{"compound": "RuP2O7", "space_group": "P-1", "method": "r²SCAN", "stiffness matrix element C24 [GPa]": 3.0, "stiffness matrix element C25 [GPa]": 17.4, "stiffness matrix element C26 [GPa]": -25.4, "stiffness matrix element C34 [GPa]": 4.0, "stiffness matrix element C35 [GPa]": -7.5, "stiffness matrix element C36 [GPa]": -32.7}
{"compound": "HfPtAl", "space_group": "P-62c, #190", "system": "(0001) face, Hf3Pt termination above Pt", "method": "r²SCAN", "vacuum work function [eV]": 3.83}
{"compound": "TaSiO4", "space_group": "Pnma, #62", "method": "r²SCAN", "net spin moment [μ_B/atom]": 0.00}
{"compound": "MgHfIn2", "space_group": "P4/mmm, #123", "method": "r²SCAN", "interband imaginary permittivity ε″ at 3 eV": 23, "interband imaginary permittivity ε″ at 5 eV": 6.1}
{"compound": "Ce6PuO12", "space_group": "R-3, #148", "method": "r²SCAN+U", "calculated E_g [eV]": 0.00}
{"compound": "KHg2NbMo2Te3Se3", "space_group": "P31m, #157", "method": "HSE", "calculated E_g [eV]": 1.00}
{"compound": "EuNpP2", "space_group": "R-3m, #166", "method": "r²SCAN", "Eu-5d N(E_F) per eV per Eu atom": 0.17, "Eu-4f N(E_F) per eV per Eu atom": 3.68, "Np-6d N(E_F) per eV per Np atom": 0.16, "Np-5f N(E_F) per eV per Np atom": 0.61, "P-3p N(E_F) per eV per P atom": 0.11}
{"compound": "Tl3CoBr5", "space_group": "I4/mcm, #140", "method": "r²SCAN+U+rVV10", "AFM ordering temperature (T_N) [K]": 4.5, "molecular-field ordering temperature [K]": 6.4, "Weiss constant θ [K]": -6.4, "bandwidth of the spin-wave dispersion [meV]": 1.1, "speed of the fastest magnons [km/s]": 0.65}
{"compound": "Lu0.25Bi0.75VO4", "space_group": "I41/amd", "system": "random alloy", "method": "HSE", "gap from the valence-band maximum to the Γ-point conduction-band edge [eV]": 4.18}
{"compound": "TiTe", "space_group": "P-6m2", "experiment": "TiTe (P63/mmc): volume 20.34 Å³/atom (diffraction)", "method": "PET-MAD-S 1.6 (machine-learned potential)", "volume per atom [Å^3/atom]": 21.4}
{"compound": "Ti(0001) on top of orthorhombic perovskite-type SrHfO3(001)", "method": "r²SCAN+rVV10", "remark": "this method failed a lab check: a work of adhesion's change between two substrates", "work of separation W_sep [J m-2]": 2.36, "work of adhesion W_ad (at most 2γ_metal) [J m-2]": 2.36, "contact angle [degrees]": 91.1}
{"compound": "trigonal BaMg2P2(10-11)/monoclinic SrSiO3(11-1) stack", "method": "r²SCAN+rVV10 with HSE06 band edges", "valence band step from the substrate to the film [eV]": 3.97, "conduction band step from the substrate to the film [eV]": -0.74}
{"compound": "BaCa5", "space_group": "P4/mmm, #123", "method": "r²SCAN", "G [GPa]": 7.5, "E [GPa]": 19.3, "Poisson's coefficient ν": 0.29, "volumetric mass density [g/cm^3]": 2.01, "bulk modulus [GPa]": 15.5, "universal anisotropy factor A_U": 2.4}
{"compound": "RaMgAsH", "space_group": "P3m1, #156", "method": "PET-MAD-S 1.6 (machine-learned potential)", "arithmetic mean of the Voigt and Reuss shear moduli [GPa]": 19.83, "VRH-averaged elastic modulus E [GPa]": 51.04, "elastic stiffness coefficient c11 [GPa]": 80.37, "elastic stiffness coefficient c12 [GPa]": 33.98, "elastic stiffness coefficient c13 [GPa]": 27.28, "elastic stiffness coefficient c33 [GPa]": 43.15}
{"compound": "CsYbGaS3", "space_group": "Cmcm, #63", "method": "r²SCAN+rVV10", "Fermi-level density of states [per eV per atom]": 0.55}
{"compound": "fergusonite SmNbO4", "experiment": "b = 11.18 Å (powder XRD, on the paper's own axes)", "method": "r²SCAN+D3", "cell length a [Å]": 7.170, "lattice parameter b [Å]": 11.150, "lattice parameter c [Å]": 5.133, "β angle [degrees]": 131.49}